First-principles data

* WP5O15 in P2_1/m: r2SCAN+U+rVV10 electron effective mass 19.00 m_e
* Ru6Al5Ge in Cmmm: r2SCAN meta-GGA elastic constant (C44) 132 GPa, elastic constant (C55) 131 GPa, elastic constant (C66) 104 GPa
* Sr4SeS3 in C2/m, point defect Co(Sr), site 4i at 0.37 0 0.13: r2SCAN+rVV10 with HSE06 band edges (remark: further charges may be stable) unpaired electrons (charge +3) 4, unpaired electrons (charge 0) 3, unpaired electrons (charge -1) 2
* Ba3Pt4In4 in Immm: r2SCAN meta-GGA mean interband ε2 from 800 to 2500 nm 26
* Sr2Ge3Al in P-6m2: r2SCAN-L (remark: doubtful) density of states within about 0.2 eV of the Fermi level 0.430 states/eV per atom
* K3ScBr6 in C2/m: GGA-PBEsol (remark: doubtful: two programs disagree under PBEsol) calculated smallest direct gap 3.344 eV
* Cs2Te2 in Pbam, point defect Va(Te): DD-RSH-CAM transition level above valence band (0/-1) 1.83 eV, transition level below conduction band (0/-1) 0.59 eV, transition level above valence band (-1/-2) 2.01 eV, transition level below conduction band (-1/-2) 0.41 eV
* CuGaSiSe4 in I-4: r2SCAN meta-GGA mean static permittivity 9.7, mean polar phonon 32 meV, mean phonon 22 meV
* Pd3In2Sb, (110) film, about 12 Å thick (on the ordered crystal's own axes), with Cd for the outermost In: GGA-PBEsol calculated band gap 0.00 eV
* C2H6ClCuN7 in P2_1/c, point defect Va(Cl)^×, Cl-rich: r2SCAN+rVV10 formation energy 2.61 eV
* Ba2Ru7O18 in P-1: r2SCAN meta-GGA energy above hull 0.0 meV/atom, cohesive energy 5.19 eV/atom, density 6.46 g/cm³
* WAs2 in Cmc2_1: r2SCAN meta-GGA states at the Fermi level 0.18 per eV per atom
* Cs2AgFe3F12 in P-1: r2SCAN+U energy above hull 0.0 meV/atom, density 4.30 g/cm³
* TiN in Pm-3m: TM density of states within about 0.4 eV of the Fermi level 0.812 states/eV per atom
* BaCuSbSe3(010) surface in P2_1/m, 6.2 Å film: r2SCAN meta-GGA calculated smallest direct gap 0.897 eV
* chopinite Mg3(PO4)2 in P21/c: r2SCAN meta-GGA formation energy -2.80 eV/atom [measured: formation enthalpy = -3780 kJ/mol (powder, 298 K, tabulated thermochemical value)]